r2SCAN gives ScHfGa6 (space group P4/mmm, #123) a DOS(E_F) (with SOC) of 0.26 per eV per atom.

r2SCAN gives La3Cu2Zn9 (space group Immm) a mean Bader atomic volume of lanthanum of 22.3 Å^3, a mean Bader atomic volume of copper of 16.7 Å^3 and a mean Bader atomic volume of zinc of 18.0 Å^3.

r2SCAN gives Rb4CaZn3F12 (space group Im-3m, #229) an effective mass of electrons of 0.51 m₀.

r2SCAN gives the Cs2TlAs(010) surface (space group P21/m, #11) (7.5 Å film) a computed electronic band gap of 0.7 eV.

r2SCAN predicts that Zr8MgAl (space group P4/m, #83) has a mean atomic volume of 22 A^3/atom.

r2SCAN gives the Zr2Au(001) surface (space group I4/mmm, #139) (terminated by Au over Zr) a WF of 4.5 eV.

r2SCAN gives LaPaSe2 (space group R-3m, #166) a mass density of 8.34 g/cm³, a signed distance to the hull of all other phases (positive above) of 36 meV per atom, a cohesive energy per atom of 5.61 eV atom⁻¹ and a N(E_F) of 0.73 per eV per atom.

r2SCAN predicts that RbSc(SeO4)2 (space group P-3, #147) has an ab-plane hole mass of 8.0 m₀ and a hole effective mass along the c axis of 7.5 m₀.

r2SCAN predicts that Pd2SnSb (space group Pmma, #51) has a color coordinate L* of 86, an a* of -4, a CIELAB b* of 11 and a chroma in the CIE L*a*b* colour space of 11.

r2SCAN gives La2Mn2Ni15 (space group R-3m, #166) a mean atoms-in-molecules (AIM) charge on La of 1.46 e, a mean atoms-in-molecules (AIM) charge on Mn of 0.62 e and a mean atoms-in-molecules (AIM) charge on Ni of -0.28 e.

r2SCAN+rVV10 with HSE06 band edges predicts that Fm-3m SrS(100) on P4/nmm BaHBr(001) has an E_v(SrS) - E_v(BaHBr) of 0.83 eV and an E_c(SrS) - E_c(BaHBr) of 0.17 eV.

PBEsol predicts that 8H-carborundum (-0.5% biaxial strain in the (0001) plane) has a lowest zone-center optical phonon frequency (negative if imaginary) of 109.5 cm⁻¹, a directionally averaged lattice thermal conductivity κ_L at room temperature of 371.8 W/(m·K), an in-plane (⊥ c) lattice thermal conductivity at room temperature of 417.4 W/(m·K), a κ_L along the c axis at room temperature of 280.6 W/(m·K) and a Tr(κ_L)/3 at room temperature with zero isotopic mass variance of 422.2 W/(m·K). In experiments on unstrained SiC (4H, P63mc), the thermal conductivity is 345 W/(m K) (single crystal, along c, 300 K, semi-insulating). In experiments on unstrained SiC (phase not stated), the thermal conductivity is 4.9 W/(cm K) (substrate). In experiments on unstrained SiC (α, P63mc), the thermal conductivity is 490 W/(m K) (in the basal plane).

LDA predicts that HfC2 (space group P6/mmm, #191) has an E_f of 0.7 eV atom⁻¹.

PBEsol predicts that the Sr4Sb2O(100) surface (space group I4mm, #107) (9.9 Å film) has a computed E_g^dir of 0.404 eV.

r2SCAN predicts that Hf3Cu2Zn4 (space group C2/m) has a real permittivity ε′ at 633 nm of -4.9 and an imaginary part of the dielectric function at 633 nm of 16.

r2SCAN+U predicts that Rb2NpI5Cl (space group I4mm, #107) has an energy above the ground-state hull of 41 meV per atom and a mass density of 4.42 g/cm³.

HISS+SOC gives In2PSb (space group C2/m, #12) a mean density of states in a window of roughly ±0.4 eV centred on E_F of 0.357 states/eV per atom.

r2SCAN gives SrAg2TiS4 (space group I222, #23) a frequency of the highest polar LO mode of 440 cm⁻¹.

r2SCAN and r2SCAN+rVV10 gives AgCd2AlTe4 (space group I-42m, #121) a static relative permittivity of 10.

LDA predicts that HfTeH2 (space group R3m, #160) has a lowest zone-center optical phonon frequency (negative if imaginary) of 141.8 cm⁻¹.

r2SCAN predicts that PdSbO4 (space group P2/c, #13) has a Θ_CW of -52 K.

r2SCAN predicts that Rb2MnH5 (space group P4/mmm, #123) has a phonon cutoff frequency of 1539 cm⁻¹, a ⟨ω_ph⟩ of 573 cm⁻¹, a Debye temp. (from avg. phonon frequency) of 1100 K, a largest gap in the phonon spectrum of 404 cm⁻¹, a zero-point vibrational energy (ZPVE) of 106.7 meV per atom and a gravimetric heat capacity at constant volume (298 K) of 0.510 J g⁻¹ K⁻¹.

PET-OMAD-S+D3(BJ) (machine-learned potential) predicts that YNbO4 (yttrium orthoniobate) (space group C2/m, #12) has a mean atomic volume of 15 A^3/atom. Experimentally, YNbO4 (C2/c) has a volume of 12.36 Å³/atom (diffraction).

r2SCAN+rVV10 predicts that TlCdSeCl (space group P3m1, #156) has a computed electronic band gap of 1.9 eV.

r2SCAN predicts that ScCoNiP2 (space group I-4m2) has a bulk modulus B of 170 GPa.

r2SCAN gives Sc2MoRh9 (space group P4/mmm, #123) an Im ε_inter at ħω = 3 eV of 26 and an Im ε_inter at ħω = 5 eV of 8.2.

r2SCAN predicts that Fe3Ga (space group Pm-3n, #223) has a magnetic moment of 1.9 μB per atom.

r2SCAN+rVV10 gives C18H14CuN8 (space group P-1) a first-neighbor distance r(C–H) of 1.08 Å, a first-neighbor distance r(C–N) of 1.17 Å, a smallest carbon–carbon separation d_min of 1.33 Å and a first-neighbor distance r(Cu–N) of 1.96 Å.

r2SCAN gives Ag3Zn7Al (space group P3m1, #156) a mean Bader atomic volume of silver of 19.1 Å^3, a mean Bader atomic volume of zinc of 15.3 Å^3 and a mean Bader atomic volume of aluminum of 11.7 Å^3.

r2SCAN gives ZrRh4Zn2Al (space group P4/mmm, #123) a plasma energy of 4.03 eV, a Fermi velocity v_F (rms) of 5.99 ×10⁵ m/s, a figure of merit ρ_0λ of 20.3 ×10⁻¹⁶ Ω m², a min. plasma freq. of 3.91 eV, a largest principal value of ω_p of 4.27 eV and a product of bulk resistivity and mean free path (ρ_0λ) along the optimal axis of 18.8 ×10⁻¹⁶ Ω m².

r2SCAN+U predicts that the CaNiCoF6(100) surface (space group P42nm, #102) (terminated by 2 F over F) has a surface relaxation Δz of the outer F atoms (relative to the slab center, outward positive) of 0.04 Å.

r2SCAN gives Y2Cu3Al (space group Fmmm, #69) a main component V_zz of the EFG tensor at Al of 2.82 ×10²¹ V/m², an asymmetry parameter of the electric field gradient at Al of 0.21, an Al quadrupolar coupling magnitude of 9.99 MHz and a highest pure quadrupole resonance frequency of aluminum of 2.97 MHz.